First-principles data

non-crystalline Se0.65Sb0.2Ge0.15; r²SCAN+rVV10 (remark: a learned potential made the glass; this method failed its lab check; its conductivities tend to be low); AF thermal conductivity at 600 K: 0.148 W/(m·K)
Ag3POSe3 [No. 8]; HSE06; lattice parameter a: 9.078 Å; b-axis lattice constant: 7.974 Å; c lattice constant: 6.963 Å; mass per unit volume: 5.376 g cm⁻³; avg. NN distance rNN: 2.159 Å; lattice parameter β (conventional cell): 131.9 °
Fr2PdBi2 [No. 63]; r²SCAN+rVV10; distance to the convex hull: 0.0 meV atom⁻¹; mass per unit volume: 7.74 g cm⁻³; E_form (SOC): -0.465 eV per atom
InAs/InP0.6875Sb0.3125 grown on InAs(001); HSE06 + spin-orbit coupling; valence band offset ΔEv (positive if lower in InP0.6875Sb0.3125): -0.122 eV; calculated energy gap of InAs: 0.300 eV
SrFe2(SO3)4 [No. 10], at T = 600 K; r²SCAN+U; 3rd-order/2nd-order force ratio in percent for thermal displacements with classical statistics: 21; percentage contribution of four-phonon processes to the scattering of heat-carrying phonons: 27; coherence contribution to lattice thermal conductivity in percent: 30
Zn3BeSe4 [No. 121], Zn(Se) defect; r²SCAN with HSE06 band edges; unpaired-electron count n_unp at a net charge of +2: 0.00; unpaired-electron count n_unp at a net charge of +1: 1; unpaired-electron count n_unp at a net charge of 0: 0.00; unpaired-electron count n_unp at a net charge of -1: 1; unpaired-electron count n_unp at a net charge of -2: 0.00
4H-cadmium bromide; HSE12s; calculated energy band gap: 4.22 eV [expt.: CdBr2 (R-3m): band gap 4.5 eV]
Sc4Pd3Ag [No. 123]; r2SCAN; real part of the dielectric function at 633 nm: -4.9; imaginary permittivity ε″ at 633 nm: 5.5
Hf2Se3 [No. 148]; r2SCAN; formation energy: -1.43 eV per atom
NaPbI3 [R3c]; r²SCAN+rVV10; calculated energy band gap: 2.62 eV
Ni2AuZn4 [No. 139]; r2SCAN; Vzz(Ni): -2.31 ×10²¹ V/m²; Ni quadrupolar asymmetry parameter ηQ: 0.24; magnitude of the Ni quadrupole coupling constant: 9.05 MHz; highest nuclear quadrupole resonance frequency of nickel: 4.57 MHz; Vzz(Zn): 6.59 ×10²¹ V/m²; Zn quadrupolar asymmetry parameter ηQ: 0.17
Pd3Si [No. 221]; HSE06; calculated energy band gap: 0.00 eV
Sb4O2S2TeSe [Cm], +1% uniaxial strain along [010]; r²SCAN+D3(BJ); longest S–neighbour distance in the first coordination sphere: 2.434 Å; mean strain normal to the load axis: -0.177 %
Ag2Au4Sb [I4/mmm]; r2SCAN; ε2^inter(0.5 eV): 80; ε2^inter(0.75 eV): 66; ε2^inter(1 eV): 44; ε2^inter(1.25 eV): 30; ε2^inter(1.5 eV): 22; ε2^inter(2 eV): 20
rutile zinc fluoride [No. 136]; r2SCAN; volume: 11.5 Å³ per atom [expt.: volume 11.55 Å³/atom (diffraction)]
La4RuIn2 [P21/m], 99Ru Mössbauer spectrum; r2SCAN; Ru Mössbauer isomer shift with respect to ruthenium metal: -0.02 mm/s; Ru quadrupole coupling constant: 1.29 mm/s; Vzz(Ru): 16.7 ×10²¹ V/m²; Ru quadrupolar asymmetry parameter ηQ: 0.47
lanthanum yttrium oxide [No. 74]; r²SCAN shifted to the HSE06 gap; refractive index na at 589 nm: 2.03; refractive index at 589 nm for light polarized along b: 2.01; nc(589 nm): 2.09
Sr2Cu3O5 [No. 65], +1% isotropic strain within the (010) plane; MACE-MPA-0 (machine-learned potential); strain energy: 1.311 meV atom⁻¹; mean in-plane stress σ∥ (positive = tensile): 1.518 GPa
Rh7Co [No. 225]; PET-OMat-S (machine-learned potential) (remark: not the ground state); longitudinal wave velocity of the polycrystalline aggregate: 5.859 km/s; isotropic aggregate VS: 3.393 km/s; elastic-constant Debye temperature TD: 468.1 K
TlRhNpSe3 [No. 63]; r²SCAN+rVV10; average Bader volume of Tl: 28.7 Å3; average Bader volume of Rh: 18.9 Å3; average Bader volume of Np: 19.7 Å3; average Bader volume of Se: 27.5 Å3
Pb4SeTe3 [No. 65]; r2SCAN; softest optical mode frequency at q = 0 (negative if unstable): -29.20 cm^-1
amorphous Al0.7Mg0.3O0.98N0.25/GaN interface; dielectric-dependent PBE0 (remark: a learned potential made the glass); calculated band-gap energy of the gate insulator: 5.58 eV
non-crystalline Se0.72S0.14Si0.08Ge0.06; r²SCAN+rVV10 (remark: a learned potential made the glass); mass density ρm: 3.728 g cm⁻³; Young's modulus (Y): 10.665 GPa; mean coordination: 2.280; average bond length d_avg: 2.307 Å; formation energy E_f: -0.105 eV per atom
Y2MnB6 [No. 55]; r2SCAN; density of states at the Fermi level: 0.19 per eV per atom